| compound | symmetry | case | theory | remark | result | experiment |
|---|---|---|---|---|---|---|
| KTlTeSe4 | Cm | - | r2SCAN+SOC | - | hole-band spin splitting 41 meV; energy separation of the spin-split conduction bands 31 meV | - |
| Ba2MgAl7 | #115 | - | SevenNet-0 (machine-learned potential) | - | lowest optical phonon frequency at Γ (imaginary shown as negative) 47.01 cm-1 | - |
| Mg3CdS4 | P-43m | - | r2SCAN | - | shallow-donor binding energy in the hydrogenic effective-mass approximation 85.5 meV; orbit radius of a donor electron in the hydrogenic model 12.4 Å; total (electronic + ionic) dielectric constant ε0 for screening of a point charge 6.8 | - |
| YAu2Tl | #225 | - | SCAN | - | mean density of states in a window of roughly ±0.2 eV centred on EF 0.414 states/eV per atom; average Fermi velocity 9.090 10⁵ m/s | - |
| CaSc2O | P63/mmc | no spin | r2SCAN | - | formation energy -1.4 eV/atom | - |
| NaBaP3O9 | #19 | - | rVV10 | - | a-axis lattice constant 5.754 Å; b-axis lattice constant 11.140 Å; c-axis lattice parameter 12.334 Å | a = 5.785, b = 11.055, c = 12.278 Å (diffraction, on the paper's own axes) |
| YNiIn | #189 | - | r2SCAN | - | bulk modulus 93 GPa | - |
| glassy AlTaTiOx (Al:Ta:Ti = 70:24:6) | - | - | r2SCAN+rVV10 | a learned potential made the glass | 300 K min. thermal conductivity (Cahill-Pohl) 1.2 W/mK; high-temperature limit of the Cahill-Pohl minimum thermal conductivity 1.4 W/mK; longitudinal acoustic (LA) sound velocity vLA 6.00 km s⁻¹; shear wave speed 3.28 km s⁻¹ | - |
| Sc5PdPt4 | #123 | - | r2SCAN | - | g(EF) 0.54 per eV per atom | - |
| Tl2AgVCl6 | #12 | - | HSE06 | - | theoretical band gap 2.6 eV | - |
| NpTe | Fm-3m | (110) surface, 12.9 Å film | PBEsol | doubtful | total magnetic moment per atom 2.3 μ_B/atom | - |
| PbLa2S4 | #122 | - | r2SCAN shifted to the HSE06 gap | - | real part of the refractive index at 589 nm with the electric field perpendicular to c 3.08; real part of the refractive index for E ∥ c at 589 nm 3.01 | - |
| Sc0.631Y0.369N | #225 | statistically disordered mixed crystal | r2SCAN | - | mixing energy 63.2 meV per atom; solid-solution interaction parameter W 0.543 eV per shared site; ρ 4.94 g/cm3; excess volume relative to Vegard's law 0.8 % | - |
| 4H-niobium diselenide | - | substitutional Te on the Se site (TeSe) (site 1 of 4), doped with 12.5% tellurium | LAK | - | mean density of states in a window of roughly ±0.4 eV centred on EF 0.719 states/eV per atom | - |
| LaCuS2 | #14 | - | r2SCAN | - | total magnetic moment per atom 0.0 μ_B/atom | - |
| P3121 Te(10-10) on I4/mmm Dy2O2Te(103) | - | - | r2SCAN+rVV10 | - | work of separation (WoS) 0.493 J m⁻²; shortest distance across the interface 2.69 Å; interface dipole 0.384 eV | - |